First-principles data

We ran r2SCAN on Nb5B6 [#65] and found that its phonon energy at which the cumulative resistivity at 77 K reaches 50% of its total is 27 meV.
We ran r2SCAN+rVV10 on InP(110) with a Lu2SiO5(10-1) overlayer and found that its work per unit area to separate the interface into two free surfaces is 0.58 J/m^2, its shortest distance across the interface is 2.20 angstrom and its dipole-induced potential shift at the interface is 0.36 eV.
When Pt2RuLa5 [#12] is calculated with r2SCAN, the ε′(633 nm) is -3.7 and the imaginary dielectric function ε2(633 nm) is 16.
When ZrW2O8 [P213] (on the r2SCAN structure) is calculated with G0W0@HSE06, the computed Eg (direct) is 6.50 eV. Measurements on it find a band gap of 4.0 eV.
We ran r2SCAN on the YGa/AlSb(001) interface and found that its energy per unit interface area is 0.11 J/m^2.
When PtAgO3 [#227] is calculated with HSE06, the computed single-spin-channel band gap is 3.60 eV.
We ran HSE06 on barium orthothiosilicate [#62] and found that its computed Eg (direct) is 4.10 eV and its computed Eg^SOC is 4.08 eV.
We ran PBEsol+D3 on Al6Te2Se3S [P3m1] (+2% biaxial strain in the (0001) plane, other dimensions held) and found that its electron band mass is 0.45 m_e.
We ran SevenNet-0 (machine-learned potential) on Hf3Fe2MnSb6 [#162] (remark: doubtful: it relaxed to a cell whose proportions differ from the given one's by over 8%) and found that its polycrystalline shear wave velocity is 1.622 km s⁻¹ and its θD from elastic constants is 193.2 K.
We ran r2SCAN on Sc2SrS4 [#62] (temperature: 600 K) and found that its third-order force as a percentage of the second-order force for classical thermal displacements is 24, its 4ph percentage of the scattering rate of heat-carrying modes is 10 and its percentage contribution of tunneling to thermal conductivity is 21.
We ran r2SCAN+U on Sr3MnFeO7 [I4mm] and found that its Pugh's ductility index (B/G) is 1.64, its compressional wave velocity is 6.92 km s⁻¹, its vt is 4.02 km s⁻¹, its Debye velocity is 4.46 km s⁻¹, its Debye characteristic temperature is 575 K and its minimum phonon thermal conductivity is 1.6 W m-1 K-1.
We ran r2SCAN on a pair made of scandium at the hafnium position and titanium at the hafnium position in hafnium(IV) oxide [#29] (remark: the host may rearrange around Sc_Hf–Ti_Hf(+1); the host may rearrange around Sc_Hf(+1)) and found that its Eb for Sc_Hf• + Ti_Hf× -> (Sc_Hf-Ti_Hf)• (energy released on pairing) is 0.14 eV.
We ran r2SCAN+rVV10 with HSE06 band edges on SrHBr(001) covered by hexagonal Si3N4(10-10) and found that its valence band offset ΔEv (positive if lower in the substrate) is -0.697 eV and its conduction band offset ΔEc (positive if lower in the substrate) is 0.317 eV.
We ran r2SCAN on GdSiO [#166] and found that its principal component of the electric field gradient at the oxygen site is -0.55 ×10²¹ V/m², its electric field gradient asymmetry η at the oxygen nucleus is 0.04, its O quadrupolar coupling magnitude is 0.338 MHz and its highest O NQR frequency is 0.101 MHz.
When ScZr2Ni3 [P4/mmm] is calculated with r2SCAN, the bare Drude plasma energy is 5.24 eV, the smallest eigenvalue of the unscreened plasma frequency tensor is 4.37 eV, the energy of the lowest-lying plasmon is 13.78 eV, the fraction of incident sunlight absorbed by an opaque specimen is 42 %, the luminous transmittance of a 10 nm thick film is 36 % and the width of the hyperbolic frequency range is 0.00 eV.
When Ag2CdSnSe3S [Cm] is calculated with HSE06, the computed energy gap is 0.82 eV.
We ran HSE06@PBE on ordered W0.75Mo0.25O3 [#47] ((010) biaxial strain, ε = -1.6%) and found that its computed energy gap is 1.93 eV.
We ran r2SCAN+rVV10 on Ba2As [#139] and found that its bulk modulus of elasticity is 27.3 GPa.
When Mg2CaSbN [#123] (temperature: 300 K) is calculated with r2SCAN, the lattice thermal conductivity along the a axis within a single 100 nm grain is 4.7 W m-1 K-1, the lattice thermal conductivity along the b axis within a single 100 nm grain is 4.7 W m-1 K-1 and the c-axis lattice thermal conductivity of a single 100 nm grain is 3.1 W m-1 K-1.
We ran r2SCAN on WTmO4Cl [#2] (temperature: 600 K) and found that its median free path of the heat carriers is 9.3 nm, its median velocity of the phonons responsible for heat conduction is 2.2 km s⁻¹ and its median relaxation time of heat-carrying phonons is 3.8 ps.
When a-Hf0.9Al0.1O1.67N0.19/GaN is calculated with r2SCAN (remark: a learned potential made the glass), the gate dielectric density is 8.524 g/cc and the ε∞ of the gate dielectric is 4.188.
When Cr2RhIr [Pmmm] is calculated with r2SCAN, the volume is 13.6 Å^3/atom.
We ran r2SCAN on Sc8CN3 [#166] and found that its volume is 16.3 Å^3/atom.
When Pd8Cu2Ag [C2/m] is calculated with r2SCAN, the density of states at the Fermi level is 1.11 per eV per atom.
When Pd8Sb2P [C2/m] is calculated with r2SCAN, the average interband ε₂ between 800 and 2500 nm is 34.
We ran r2SCAN on Ir9CrV2 [#123] and found that its plasma frequency ωp is 5.18 eV, its vF,rms is 4.70 ×10⁵ m/s, its bulk resistivity × electron mean free path is 9.95 ×10⁻¹⁶ Ω m², its minimum unscreened plasma frequency is 4.94 eV, its largest principal plasma frequency is 5.30 eV and its product of resistivity and electron mean free path along the most favourable axis is 9.60 ×10⁻¹⁶ Ω m².
When holes trapped by the film itself in LaAlO3 glass (mean of the individual site values) is calculated with HSE06 (remark: this method failed its lab check; a learned potential made the glass), the Anderson effective correlation energy U for the +1 charge state is -0.63 eV.
We ran HSE06 on C on O's site in Ca3WO6 [R-3] (site 18f at 0.03 0.19 0.4) (remark: further charges may be stable) and found that its E(4+/2+) - E_VBM is 2.49 eV, its E_CBM - E(4+/2+) is 2.39 eV, its E(2+/+) - E_VBM is 2.97 eV, its E_CBM - E(2+/+) is 1.91 eV, its E(+/0) - E_VBM is 3.42 eV and its E_CBM - E(+/0) is 1.45 eV.
We ran PBEsol on FeCu2Ga4 [I4/mmm] (-3% biaxial strain in the (100) plane, other dimensions held) and found that its DOS near EF (about ±0.2 eV) is 0.460 states/eV per atom, its energy relative to the unstrained structure is 26.09 meV per atom and its ⟨σ∥⟩ (tension positive) is -11.00 GPa.
We ran PBEsol on CuAsO2 [#5] and found that its average electronic part of the relative permittivity is 5.437 and its mean long-wavelength refractive index is 2.332.
When CuPd5Mg6 [#71] is calculated with r2SCAN, the ε′(633 nm) is -11 and the imaginary dielectric function ε2(633 nm) is 6.1.
We ran r2SCAN on ordered Ba0.875Sr0.125O [#187] and found that its harmonic mean of the directional hole effective masses is 0.955 m_e, its highest Gamma-point phonon wavenumber of the calculated cell is 441.0 1/cm and its enthalpy of mixing ΔH_mix from the P63/mmc end members BaO and SrO is 11.24 meV per atom.